## LiAgSO4 (I-4)
DFT (PBEsol) results
bulk modulus: 49 GPa

## sodium cadmium zinc arsenide (NaCd2Zn2As3) (R-3m, #166)
r2SCAN meta-GGA results
bulk modulus: 46 GPa

## hexagonal NbB2
r2SCAN meta-GGA results
bulk modulus: 297 GPa

## MnRhPdZn intermetallic (F-43m, #216)
r2SCAN meta-GGA results
bulk modulus: 168 GPa

## ScNiIrGa intermetallic (I-4m2, #119)
r2SCAN meta-GGA results
bulk modulus: 174 GPa

## lanthanum cobalt boride (LaCo12B6) (R-3m, #166)
r2SCAN meta-GGA results
bulk modulus: 209 GPa

## HgMn3STe3 (Amm2, #38)
MACE-MPA-0 (machine-learned potential) results
remark: not the ground state
bulk modulus: 38 GPa

## AlB2-type ZrB2 (P6/mmm, #191)
optB86b-vdW results
bulk modulus: 242 GPa
observed: bulk modulus 240.1 GPa (single crystal, 300 K, rectangular parallelepiped resonance)

## CrBe2 (P63/mmc)
DFT (PBEsol) results
bulk modulus: 119 GPa

## CsGdSiS4 (P212121, #19)
r2SCAN meta-GGA results
bulk modulus: 24 GPa

## HfTa2VC3 (R3m)
DFT (PBEsol) results
bulk modulus: 245 GPa

## Ba7Ir(BO3)6 (R-3, #148)
r2SCAN meta-GGA results
bulk modulus: 72 GPa

## Sc6VBi2 intermetallic (P-62m, #189)
r2SCAN meta-GGA results
bulk modulus: 66 GPa

## potassium molybdenum oxide (K12MoO6) (R-3, #148)
r2SCAN meta-GGA results
bulk modulus: 5 GPa

## gadolinium platinum phosphide (Gd3PtP3) (P63/mmc, #194)
r2SCAN meta-GGA results
bulk modulus: 104 GPa

## TiPtZn2 intermetallic (F-43m, #216)
r2SCAN meta-GGA results
bulk modulus: 162 GPa

## paralaurionite (Pb(OH)Cl)
r²SCAN+rVV10 results
bulk modulus: 38 GPa

## Sc3NiPt2In3 intermetallic (P-62m, #189)
r2SCAN meta-GGA results
bulk modulus: 117 GPa

## Sr3SiS4 (Pmmm, #47)
r2SCAN meta-GGA results
bulk modulus: 55 GPa

## CaPdIn2 intermetallic (Cmcm, #63)
r2SCAN meta-GGA results
bulk modulus: 67 GPa

## CsSbTeO6 (Imma)
r2SCAN meta-GGA results
bulk modulus: 131 GPa

## GdY3O6 (C2)
r2SCAN meta-GGA results
bulk modulus: 147 GPa

## Cs4V2O7 (C2/m)
r²SCAN+U results
bulk modulus: 30 GPa

## indium zirconium telluride (InZrTe) (I4/mmm, #139)
r2SCAN meta-GGA results
bulk modulus: 85 GPa